Calculated properties

At the r2SCAN+rVV10 level, TaSeS (R3m) shows a magnitude of the Ta spin magnetic moment with spin-orbit coupling of 0.28 μB and a net spin magnetic moment including spin–orbit interaction of 0.62 μB per formula unit.
According to r²SCAN, YRuIrSi2 (I-4m2) has a Vzz(Y) of -6.41 ×10²¹ V/m², an Y-site field-gradient asymmetry parameter of 0.00 and a Ru-site field-gradient asymmetry parameter of 0.00.
Experimentally, SiO2 (amorphous) has a density of 2.27 g/cm³ (300 K). Experimentally, SiO2 (phase not stated) has a cohesive energy of 1861.3 kJ/mol (atomization enthalpy from thermochemical formation enthalpies). At the r²SCAN level, silica (SiO2) (P213) shows an E_above_hull of 11 meV atom⁻¹, a cohesive energy per atom of 6.46 eV/atom and a ρ of 2.24 g/cm^3.
According to r²SCAN, Ti6FeRh (I4/mmm) has an average Bader volume of Ti of 14.1 Å³, an average Bader volume of Fe of 17.6 Å³ and an average Bader volume of Rh of 22.4 Å³.
According to r²SCAN, TiNiIrGa (F-43m) has a mean Bader charge on titanium atoms of 1.50 e, a mean Bader charge on nickel atoms of -0.25 e, a mean Bader charge on iridium atoms of -1.67 e and a mean Bader charge on gallium atoms of 0.42 e.
At the r²SCAN level, Ca2Ag17 (R-3m) shows an average Bader volume of Ca of 15.6 Å³ and an average Bader volume of Ag of 20.0 Å³.
In experiments on Cd2GeO4 (Pnma), the band gap is 3.15 eV (powder, photoelectrolysis spectra). At the MN12-SX level, cadmium orthogermanate (Cd2GeO4) (Pbam) shows a calculated band gap of 2.19 eV.
According to r²SCAN, AgNi2PdO4 (C2/m) has a calculated band gap of 0.00 eV.
According to HSE06+SOC, yttrium(III) selenide (Y2Se3) (C2/m) has a thermopower S (undoped, T = 900 K) of -361 μV K⁻¹.
At the r²SCAN level, Zr2Nb2C3 (C2/m) shows a lattice constant a of 10.96 Å, a length of lattice vector b of 3.273 Å, a length of lattice vector c of 5.547 Å, a ρ of 6.952 g/cm^3, a mean distance to the closest neighbouring atom of 2.208 Å and an angle between the a and c axes of the conventional cell of 104.0 deg.
According to r2SCAN+rVV10, C12H24N3O12Tb (R3) has an elastic constant C11 of 30.5 GPa, an elastic constant C12 of 10.5 GPa, an elastic constant C13 of 13.4 GPa, an elastic constant C33 of 50.3 GPa, an elastic constant C44 of 13.0 GPa and an elastic constant C14 of 1.1 GPa.
At the r2SCAN+rVV10 level, In2NpBr4F2 (C2/m) shows a spin splitting between the valence band edges of 0.14 eV and an opposite-spin conduction band edge above the CBM of 0.46 eV.
According to r2SCAN+rVV10, the (11-20) face of RbNiInCl6 (P312) (9.5-Å-thick slab) has a largest on-site spin moment of 1.629 μB.
At the MS0 level, the (100) face of LaNbPO (P4/nmm) (10.0-Å-thick slab) shows a workfunction of 3.32 eV.
According to r²SCAN, a V_{Ga}^{×} center in defect chalcopyrite cobalt thiogallate (Wyckoff position 2c at (0, 0.5, 0.25), Ga-rich limit) has an E_f of 4.14 eV.
At the LDA level, PbHg4Se4Te (I-4m2) shows a V/N of 30.9 Å³ per atom.
At the r2SCAN+rVV10 level, the (201) face of iron ditelluride (FeTe2) (Pnma) (treated as non-magnetic) shows an E_surf of 1.01 J/m2.
According to r²SCAN, silver metasilicate (Ag2SiO3) (P212121) (remark: signs depend on the cell's orientation) has an ionic Pockels tensor component r52^ion of 0.37 pm/V, an ionic Pockels tensor component r41^ion of 0.17 pm/V and an ionic Pockels tensor component r63^ion of 0.04 pm/V.
According to r2SCAN+rVV10, monolayer GeS on RuO2(110) (remark: the sheet didn't stay whole) has an unrelaxed W_sep of 1.83 J/m2, an interfacial spacing of 1.61 Å, a work function Φ of the contact of 5.48 eV and a change in E_vac after adding the 2D layer of -0.766 eV.
According to PBEsol, Ti2TaAl (Fm-3m) (remark: without LO-TO splitting) has a highest optical phonon frequency at Γ of 317 cm-1.
At the PBEsol level, CuZnInSe3 (Cm) shows a ρ of 5.644 g/cm^3, a mean distance to the closest neighbouring atom of 2.430 Å, a lattice constant a of 13.44 Å, a length of lattice vector b of 4.066 Å, a length of lattice vector c of 5.715 Å and an angle between the a and c axes of the conventional cell of 115.1 deg.
According to r²SCAN, CaSbAsO6 (P-31c) has a Pugh's ratio B/G of 1.89, a longitudinal wave velocity of 6.45 km/s, a sound velocity vT (shear mode) of 3.59 km/s, a mean sound velocity vm of 4.00 km/s, a Debye temperature of 514 K and a lower limit of lattice thermal conductivity of 1.4 W/mK.
At the HSE06+BSE level, beta-BaHfP2O8 (biaxially strained by +1.5% in the (0001) plane) shows an Eb (lowest direct exciton) of 1.008 eV and a refractive index at λ = 589 nm from the Bethe–Salpeter equation of 1.792.
According to r2SCAN+rVV10, AlTa4Te6Se2 (Imm2) has an E_above_hull of 0.0 meV atom⁻¹, a cohesive energy per atom of 5.01 eV/atom, a ρ of 8.29 g/cm^3 and an E_form (SOC) of -0.575 eV/atom.
According to r2SCAN+rVV10, a Ni_{Si} center in ScPd5Si (P4/mmm) (substituted fraction x = 1/4) has a substitution energy of 3.64 eV.
At the r²SCAN level, RuPd4 (I4/m) shows a Vzz(Ru) of -0.66 ×10²¹ V/m², a Ru-site field-gradient asymmetry parameter of 0.05, a Ru quadrupolar coupling constant CQ (absolute value) of 7.31 MHz, a highest Ru NQR frequency of 2.19 MHz, a Vzz(Pd) of -2.77 ×10²¹ V/m² and a Pd-site field-gradient asymmetry parameter of 0.73.
According to r2SCAN with HSE06 band edges, F on O's site in pyrochlore Sc2Si2O7 (Fd-3m) (site 48f at 0.43 0.12 0.12, in the growth that favours it most) (remark: further charges may be stable) has a formation energy ΔEf with the Fermi level at the center of the bandgap of -0.25 eV.
According to r2SCAN+rVV10, BaBiSb (P21/m) has a lightness (L*) of 75, a CIELAB red-green coordinate a* of -2, a b* of 1 and a C* of 2.
At the r2SCAN+rVV10 level, face-centered cubic Au (100) on an orthorhombic perovskite SrNbO3 (010) substrate shows an interfacial work of separation of 1.99 J/m2, a shortest distance across the interface of 3.28 Å and a contact potential difference V_CPD of 2.73 eV.
According to r²SCAN, Na4PuMo4O16 (I41/a) has a magnitude of the Pu spin magnetic moment with spin-orbit coupling of 3.42 μB.
At the rVV10 level, Hf4NbS8Te2 (P3m1) (+2% [11-20] uniaxial strain, lateral dimensions fixed) shows a N(E) within ~0.4 eV of EF of 0.327 states/eV per atom, an E_strained − E_unstrained of 3.367 meV atom⁻¹ and a σ (uniaxial, tension positive) of 2.214 GPa.
According to r²SCAN, SrIrO4 (C2/c) has a magnitude of the Ir spin magnetic moment with spin-orbit coupling of 0.85 μB.